When Ba4 Bi1 I5 [Immm] is calculated with r2SCAN+rVV10, the volume is 48 Å³ per atom.

We ran mBEEF on YScInN3 [Imm2] and found that its volume is 13 Å³ per atom.

We ran DFT (r2SCAN) on O26 Pb5 Ru8 [R-3m] and found that its volume is 13 Å³ per atom.

When Ca1 F6 Li1 Sc1 [P3] is calculated with DFT (LDA), the volume is 10 Å³ per atom.

We ran PET-OMat-S (machine-learned potential) on Al5 Co2 Ir2 Pd1 [C2/m] and found that its volume is 13 Å³ per atom.

When TiAlBrCl5 [P1] is calculated with DFT-PBEsol, the volume is 22 Å³ per atom.

We ran DFT (r2SCAN) on Ag1 Cu1 Ga2 O4 [P-6m2] and found that its volume is 11 Å³ per atom.

When O3 Ra1 Te1 [P2_1/m] is calculated with DFT (r2SCAN), the volume is 20 Å³ per atom.

We ran DFT (r2SCAN) on Ga2 La1 Mg1 Pt4 [R-3m] and found that its volume is 18 Å³ per atom.

When In2 Pd4 Sb2 Ti3 Zr1 [C2] is calculated with hybrid DFT (HSE06), the volume is 20 Å³ per atom.

When Ba2ZrTaO6 [Fm-3m] is calculated with AM05, the volume is 14 Å³ per atom.

We ran optPBE-vdW on Cd1 La2 Mn1 O6 [R-3] and found that its volume is 13 Å³ per atom.

We ran r2SCAN+rVV10 on a disordered solid solution of Zn0.255Pb0.745S [Fm-3m] (remark: The cell didn't keep the structure that is given, since its atoms moved up to 0.9 Å from their sites, so its values are those of a distorted form) and found that its volume is 25 Å³ per atom.

We ran r2SCAN+rVV10 on 3C-SiC [F-43m] and found that its volume is 10 Å³ per atom. Experiment gives it a volume of 10.35 Å³/atom (diffraction).

When PdAl8 [I4/mmm] is calculated with EAM (force field), the volume is 16 Å³ per atom.

When CoTe5 [P2/m] (at 1 GPa) is calculated with DFT-PBEsol, the volume is 27 Å³ per atom.